Computed values

| crystal | symmetry | system | theory | result | measured |
|---|---|---|---|---|---|
| NaCl-type SnAs | - | +2% uniaxial strain parallel to [001] | PBEsol+SOC | density of states within about 0.2 eV of the Fermi level 0.318 states/eV per atom; mean Fermi velocity 14.59 10⁵ m/s | - |
| NaN3 | C2/m | - | PBEsol | density 1.87 g/cm³ | NaN3 (F5_1, trigonal, R-3m): density = 1.846 g/cm³ |
| ordered Ta0.5Nb0.5C | P-6m2 | - | PBEsol | resistivity times mean free path, ρλ (in the basal plane) 11.09 10⁻¹⁶ Ω m²; resistivity times mean free path, ρλ (along c) 5.795 10⁻¹⁶ Ω m² | - |
| MoO3 | P-1 | - | r2SCAN | volume 13.5 Å³ per atom | MoO3 (Pnma): volume = 12.68 Å³/atom (293 K, diffraction) |
| Cs2KYF6 | Fm-3m | - | r2SCAN0 | theoretical least direct gap 10.09 eV; density 4.06 g/cm³; energy above competing phases -15 meV/atom | - |
| ScTiTaNbCN3 | P3m1 | - | r2SCAN | net moment 0.00 μB per atom | - |
| ScHSe | P-6m2 | - | derived from a calculation of masses (PBEsol's bands fitted to HSE06's, with spin-orbit coupling) | limited density-of-states mass of the electrons in HSE06 1.07 mₑ | - |
| BaTeO3 | P2_1/m | - | r2SCAN+rVV10 | volume 18.3 Å³ per atom | volume = 18.76 Å³/atom (diffraction) |